copper(I) tetracyanoborate (CuBC4N4) (P-43m) (uniaxial strain ∥ [001]: -4.5%) was studied in BLYP, where its calculated minimum vertical band gap equals 3.264 eV. Ge6TeSe5 (Cm) was studied in DFT (PBEsol), where its calculated minimum vertical band gap equals 0.303 eV. BaCa3Se4 (P4/mmm) (at 2 GPa) was studied in hybrid DFT (HSE06), where its calculated minimum vertical band gap equals 2.729 eV. ordered Cd0.75Hg0.25Te (Amm2) was studied in DFT (LDA) (remark: doubtful: the gap is so narrow that the bands may be crossed or inverted), where its calculated minimum vertical band gap equals 0.080 eV. In the lab, Cd0.75Hg0.25Te (alloy, F-43m) shows an optical gap of 1.03 eV (film, electrodeposited, annealed at 300 C, optical absorption). Ba3SrNb2O9 (P-3m1) was studied in hybrid DFT (HSE06), where its calculated minimum vertical band gap equals 4.599 eV. Within hybrid DFT (HSE06), germanium disulphide (GeS2) (Fdd2) (shear strain of +4.5% between the [001] and [010] directions) is found to have a calculated minimum vertical band gap of 3.706 eV. InVO4 (Cmcm) was studied in DFT (r2SCAN), where its calculated minimum vertical band gap equals 3.599 eV. Within PBE0, Cd4ZnS5 (I-4m2) is found to have a calculated minimum vertical band gap of 2.936 eV. Within SCAN, ordered Si0.5Ge0.1Sn0.4 (I-4m2) (pressure: 2 GPa) is found to have a calculated minimum vertical band gap of 0.457 eV. Within GW (G0W0 from PBEsol), AgTeO3 (P21/m) is found to have a calculated minimum vertical band gap of 2.549 eV. In2GaAl3Sb6 (P31m) was studied in evGW0@PBEsol, where its calculated minimum vertical band gap equals 0.983 eV. Within DFT (PBEsol), NaCuCdS2 (P3m1) (at 1.5 GPa) is found to have a calculated minimum vertical band gap of 0.179 eV. strontium hafnium oxide (SrHfO3) (Cmcm) (lattice fixed to that of SrPtO3) was studied in hybrid DFT (HSE06), where its calculated minimum vertical band gap equals 4.771 eV. Experiment gives SrHfO3 (Pnma) a band gap of 6.1 eV (film, spectroscopic ellipsometry). Within DD-r2SCANH, CsRbNaAs (P63mc) (pressure: 1 GPa) is found to have a calculated minimum vertical band gap of 1.330 eV. Within HSE06@PBE, LaYTa2O8 (C2) (+2% biaxial strain in the (001) plane) is found to have a calculated minimum vertical band gap of 6.232 eV. Within hybrid DFT (HSE06), ordered Zr0.75Ti0.25O2 (I-42m) (ε_biax = -0.8% in the (001) plane) is found to have a calculated minimum vertical band gap of 5.322 eV and a hole effective mass (harmonic mean over directions) of 1.575 mₑ. Within hybrid DFT (HSE06), SrHfPb2O6 (F-43m) (lattice fixed to that of CaHfPb2O6) is found to have a calculated minimum vertical band gap of 4.299 eV and a median ħω of optical transitions of 8.625 eV. BeZnSnSiP4 (I-4) was studied in WC, where its calculated minimum vertical band gap equals 1.315 eV. A film, in (100) orientation, of Sr2In2O5 (slab thickness of about 14 Å, indexed in the ordered cell, Sr atoms nearest the surface replaced with Pb) was studied in hybrid DFT (HSE06), where its calculated minimum vertical band gap equals 3.582 eV. Within r2SCAN+D4, B4PAsSb2 (Pmm2) is found to have a calculated minimum vertical band gap of 0.378 eV. Within hybrid DFT (HSE06), In3Ga2AsSb4 (Cm) is found to have a calculated minimum vertical band gap of 0.307 eV and a hole effective mass (harmonic mean over directions) of 0.053 mₑ. CaPbCdO2Br2 (Cm) was studied in DFT (r2SCAN), where its calculated minimum vertical band gap equals 3.316 eV. CdZnSeTe (R3m) (on the lattice of MgZnSeTe) was studied in hybrid DFT (HSE06), where its calculated minimum vertical band gap equals 0.872 eV. Within DFT (PBEsol), the (10-11) surface of SrAg2Te2 (P-3m1) (10.6 Å film) is found to have a calculated minimum vertical band gap of 1.098 eV. Ge2Si (Imma) was studied in DFT (PBEsol), where its calculated minimum vertical band gap equals 0.791 eV. LaCdPSe (R-3m) was studied in r2SCANh, where its calculated minimum vertical band gap equals 1.589 eV. Within HSEsol, ordered MgBr0.5I1.5 (Pm) is found to have a calculated minimum vertical band gap of 4.431 eV and a hole effective mass (harmonic mean over directions) of 0.669 mₑ. Within r2SCAN-L, a two-dimensional (2D) nanosheet of ZrP2O6F2 (P-3m1) (3L) is found to have a calculated minimum vertical band gap of 4.458 eV. Ga3NP2 (C222) was studied in hybrid DFT (HSE06), where its calculated minimum vertical band gap equals 0.927 eV. Ga2Al2N3P (Cmm2) was studied in hybrid DFT (HSE06), where its calculated minimum vertical band gap equals 0.930 eV. Within hybrid DFT (HSE06), Mg2V2O7 (P-1) (-3% biaxial strain in the (010) plane, other dimensions held) is found to have a calculated minimum vertical band gap of 4.304 eV. A two-dimensional (2D) nanosheet of ordered Hf0.8Zr0.2Se2 (+3% in-plane biaxial strain) was studied in GW (G0W0 from PBEsol), where its calculated minimum vertical band gap equals 2.570 eV.